Computed values

Calculations on Cs₂ZnGeTe₄ (space group I4̄2m) with r2SCAN+rVV10 yield a calculated band gap of 0.9 eV.
With HSE06 hybrid DFT, we obtain for Tl2BiCuCl6 (space group I4mm) a calculated band gap of 2.1 eV.
With GGA-PBEsol, we obtain for FrK2F3 (space group P-3m1) (+2.4% uniaxial strain along [0001], other dimensions held) a calculated band gap of 5.2 eV.
Calculations on Bi2In2S (space group R-3m) with HISS yield a calculated band gap of 0.0 eV.
Calculations on beta-MnTe₂O₅ with HSE06 hybrid DFT yield a calculated band gap of 3.0 eV.
With HSE06 hybrid DFT, we obtain for PbBi2CdO6 (space group R3) a calculated band gap of 2.9 eV.
With r2SCAN meta-GGA, we obtain for MgZn5SSe5 (space group Cm) a calculated band gap of 1.7 eV.
Calculations on AgSeH (space group Ama2) with HSE06 hybrid DFT yield a calculated band gap of 1.3 eV.
With DD-r2SCANH with spin-orbit coupling, we obtain for CsRbGa₂TaO₅(AsO₄) (space group P2₁) a calculated band gap of 6.5 eV.
With rVV10, we obtain for Ga₄BrCl₃ (space group Cm) (remark: doubtful: the gap is so narrow that the bands may be crossed or inverted) a calculated band gap of 0.0 eV.
Calculations on NaTlHg₂Sb₂ (space group P3̄m1) with PBEsol+D3(BJ) yield a calculated band gap of 0.0 eV.
With HSE06 hybrid DFT, we obtain for NaLi₂RuF₆ (space group R3) a calculated band gap of 2.8 eV.
With HISS+SOC, we obtain for K2GeCl6 (space group I4/m) a calculated band gap of 3.9 eV.
Calculations on BaBi₂F₁₂ (space group P1̄) with GW (G0W0 from r2SCAN) yield a calculated band gap of 6.5 eV.
Calculations on LiHgI₃ (space group Cmc2₁) with HSE06 hybrid DFT yield a calculated band gap of 2.7 eV.
Calculations on CaSe₂ (space group C2/c) with PBE0 yield a calculated band gap of 2.0 eV.
With HISS, we obtain for TaTi₃Mo₄ (space group Pmmm) (remark: doubtful: it relaxed to a cell whose proportions differ from the given one's by over 8%) a calculated band gap of 0.0 eV.
With r2SCAN meta-GGA, we obtain for YTiNi (space group P4/nmm) a calculated band gap of 0.0 eV.
Calculations on BaCaTe2 (space group R3m) with DFT-LDA yield a calculated band gap of 1.3 eV.
Calculations on BaPo (barium polonide) (space group Fm3̄m) with HSE06 hybrid DFT yield a calculated band gap of 2.1 eV.
Calculations on KSr₂Hg₂V₃O₁₂ (space group I4₁/acd) with HSE06 hybrid DFT yield a calculated band gap of 3.5 eV.
With HSE06 hybrid DFT, we obtain for Na2MnInSe4 (space group P2/m) a calculated band gap of 0.0 eV.
With HSE06 hybrid DFT, we obtain for C₄H₁₈Cl₂CuN₁₀O₂ (space group P1̄) a calculated band gap of 4.4 eV.
With G0W0 from PBE, we obtain for omeiite (OsAs₂) (r2SCAN-optimized structure) a calculated band gap of 0.9 eV. Experimentally, it has a band gap of 0.9 eV (C18).
Calculations on Y₃RhAl₃Sn₂ (space group P6̄2m) with r2SCAN meta-GGA yield a calculated band gap of 0.0 eV.
Calculations on XeF₄ (xenon(IV) fluoride) (space group P2₁/c) with r2SCAN+rVV10 yield a calculated band gap of 3.6 eV.
With HSE06 hybrid DFT, we obtain for TlScO₂ (space group R3̄m) a calculated band gap of 1.4 eV.
Calculations on Ga₂SeTe₂ (space group Imm2) (2 GPa) with HISS yield a calculated band gap of 2.1 eV. Experiment gives Ga2SeTe2 (defect zincblende with ordered vacancy planes, F-43m) at ambient pressure a band gap of 1.22 eV (optical transmission and reflectance).
Calculations on TiIn₂Ge (space group P6₃/mmc) with r2SCAN meta-GGA yield a calculated band gap of 0.0 eV.
With HISS, we obtain for Sc₃Ir₂In (space group P4/mmm) a calculated band gap of 0.0 eV.
With r2SCAN meta-GGA, we obtain for Pt₂NiIrAl₆ (space group P3m1) a calculated band gap of 0.0 eV.
Calculations on KRu₂O₆ (space group P3̄1m) with HSE06 hybrid DFT yield a calculated band gap of 0.4 eV.